Calculated properties

As measured, Sr2Sb2O2Se3 (P21/c) has a volume of 24.05 Å³/atom (295 K, diffraction). According to r²SCAN, Sr2Sb2O2Se3 (C2/c, No. 15) has a volume of 25 Å³ per atom. At the r²SCAN+U+rVV10 level, W2O5Cl2 (Cmm2, No. 35) shows a volume of 18 Å³ per atom. In the lab, unstrained AuZn (Pm-3m) shows a volume of 16.23 Å³/atom (diffraction). According to PBE+D3, B2 AuZn (Pm-3m, No. 221) (uniaxial [111] strain of +0.5%) has a volume of 16 Å³ per atom. According to r²SCAN+rVV10, PbAu2Cl8 (I422) has a volume of 26 Å³ per atom. According to PBE, AlBN2 (P3m1, No. 156) has a volume of 8 Å³ per atom. At the PBE+rVV10L level, ordered Ta0.4Nb0.6 (R-3m, No. 166) shows a volume of 18 Å³ per atom. Experiment gives MoP (P-6m2) a volume of 14.35 Å³/atom (diffraction). At the AM05 level, WC-type MoP shows a volume of 14 Å³ per atom. At the PBEsol level, TiP2 (P6/mmm, No. 191) shows a volume of 14 Å³ per atom. As measured, PbZnF6 (R-3) has a volume of 13.86 Å³/atom (diffraction). At the r²SCAN level, PbZnF6 (R-3, No. 148) shows a volume of 14 Å³ per atom. According to PBEsol, Pd2Al3Ge4 (I4/mmm) has a volume of 16 Å³ per atom. At the r²SCAN level, PdAu2 (Cmcm) shows a volume of 17 Å³ per atom. At the r²SCAN level, half-Heusler TaFeSb shows a volume of 17 Å³ per atom. According to PBEsol, K2LaBrF4 (P4/mmm) has a volume of 20 Å³ per atom. At the PET-MAD-S 1.6 (machine-learned potential) level, Ga3N2As (P3m1, No. 156) shows a volume of 15 Å³ per atom. Experiment gives LuH2 (Fm-3m) a volume of 10.62 Å³/atom (diffraction). According to PBE, fluorite-type LuH2 has a volume of 10 Å³ per atom. According to r²SCAN, Ta2NbN5 (C2/m, No. 12) has a volume of 13 Å³ per atom. Measurements on unstrained SiO2 (P3121) find a volume of 12.56 Å³/atom (diffraction). According to r²SCAN, beta-cristobalite SiO2 (I-42d, No. 122) ((001) plane strained biaxially by -3%) has a volume of 14 Å³ per atom. According to GFN1-xTB (tight binding), InAl2P3 (I-4m2, No. 119) has a volume of 23 Å³ per atom. According to PBE, NbMn2B2C (Cmmm, No. 65) has a volume of 9 Å³ per atom. At the r²SCAN level, Mn2Ga2S5 (P-3m1, No. 164) shows a volume of 20 Å³ per atom. In experiments on BaHgS2 (Pmc21), the volume is 27.86 Å³/atom (296 K, diffraction). According to vdW-DF-cx, BaHgS2 (Cmc21) has a volume of 27 Å³ per atom. According to r²SCAN, CaY3ScSi3 (P-6c2, No. 188) has a volume of 24 Å³ per atom. At the r²SCAN level, LaNi2Si2 (I4/mmm) shows a volume of 16 Å³ per atom. According to r²SCAN+rVV10, LaInS2 (R-3m, No. 166) has a volume of 29 Å³ per atom. According to r²SCAN+rVV10, LiSrBr3 (Cmcm) has a volume of 26 Å³ per atom. At the r²SCAN level, Na10Ba2O7 (Cm, No. 8) shows a volume of 16 Å³ per atom. At the r²SCAN+U+rVV10 level, MnNbI4 (P-3m1, No. 164) shows a volume of 34 Å³ per atom. According to r²SCAN, UPdAs (C2/m, No. 12) has a volume of 21 Å³ per atom. At the r²SCAN level, KBaRuH7 (P-421m, No. 113) shows a volume of 14 Å³ per atom. At the HSE06 level, Be2HBO3F2 (P1) shows a volume of 10 Å³ per atom. According to r²SCAN, CaRu2Si2 (I4/mmm, No. 139) has a volume of 17 Å³ per atom. When TaN (P-62m) is measured, the volume is 11.34 Å³/atom (diffraction). According to r²SCAN, ε-TaN (P-62m, No. 189) has a volume of 11 Å³ per atom.